First-principles data

crystal & symmetry & case & theory & remark & result & lab value \\
\hline
TiPd4Zn2In & P4/mmm & - & r2SCAN meta-GGA & - & density of states at the Fermi level 0.51 per eV per atom & - \\
feldspar-type SrGa2Si2O8 & - & Ga-on-Sr antisite defect & HSE06 hybrid DFT & - & (+/−) level relative to the valence band maximum 3.22 eV; (+/−) level's depth below the conduction band minimum 2.64 eV & - \\
HfGaAs & P4/nmm & - & DFT (PBEsol) & - & mean atomic volume 18 Å³/atom & - \\
P6222 NbGe2(0001) on P42/ncm AuBr(001) & - & - & r²SCAN+rVV10 & - & shortest film–substrate distance 2.67 Å; interface dipole -0.66 eV & - \\
Mg3MoO6(10-14) surface & R3 & - & r²SCAN+rVV10 & may be polar & E_surf 1.4 J/m^2 & - \\
P6/mmm LaCu2(0001) contact on C2/c Ta2O5(100) & - & - & r²SCAN+rVV10 with HSE06 band edges & this method failed a lab check: a barrier's change between two metals on one substrate & electron Schottky barrier 0.36 eV; hole Schottky barrier 4.33 eV & - \\
CaCrNpO6 & P-31c & - & r²SCAN+U & - & net magnetization 0.3 μB/atom & - \\
BaGeTeO6 & P312 & interstitial O & r²SCAN with HSE06 band edges & - & full width at half maximum of the emission band at room temperature for electron capture at charge +1 0.83 eV & - \\
BeGeAsP & Cc & conduction electrons & HSE06 + SOC & - & 900 K Seebeck coefficient when doped to 1e+18 carriers per cubic centimeter -611 uV/K; 900 K Seebeck coefficient when doped to 1e+19 carriers per cubic centimeter -415 uV/K; 900 K Seebeck coefficient when doped to 1e+20 carriers per cubic centimeter -232 uV/K; 900 K Seebeck coefficient when doped to 1e+21 carriers per cubic centimeter -112 uV/K & - \\
SbSBr (antimony sulfobromide) & Pnma & - & r²SCAN+rVV10 & - & mean atomic volume 27 Å³/atom & volume 26.18 Å³/atom (diffraction) \\
Ag(001)/GeO2(110) (rutile type) interface & - & - & r²SCAN+rVV10 & this method failed a lab check: a work of adhesion's change between two substrates & work of separation 1.16 J/m^2; metal–substrate work of adhesion W_a (not exceeding 2σ_metal) 1.16 J/m^2; Young–Dupré contact angle 96 deg & - \\
KSbO3 (potassium metaantimonate) & R-3 & - & r2SCAN meta-GGA & - & per-axis rms displacement of K atoms from equilibrium at 0 K 0.057 Å; per-axis rms displacement of Sb atoms from equilibrium at 0 K 0.031 Å; per-axis rms displacement of O atoms from equilibrium at 0 K 0.057 Å & - \\
Zr2Cu7 & C2/m & - & r2SCAN meta-GGA & - & V_zz at the Zr nucleus 2.43 ×10²¹ V/m²; EFG asymmetry parameter η at the Zr site 0.78; magnitude of e²qQ/h at the Zr site 10.4 MHz; highest NQR transition frequency for Zr 2.84 MHz & - \\
Lu6P3As2Bi & C2/m & - & PET-OMat-S (machine-learned potential) & - & minimum optical phonon frequency ω_min at the Γ point (imaginary modes negative) 51.35 1/cm & - \\
Ca4Al2Si2O11(1 0 0) surface & C2 & Ca termination above half a plane of O and O, from the bulk band edges & HSE06 hybrid DFT & - & surface electron affinity 0.0 eV & - \\
MoIr & Pmma & - & DFT (PBEsol) & - & R at 589 nm 60.83 %; n(193 nm) 1.017 & - \\